Calculated properties

r2SCAN+rVV10 run on rambergite (manganese monosulfide) finished: volume per atom = 21 Å³/atom [experiment: MnS (F-43m): volume 21.95 Å³/atom (diffraction)]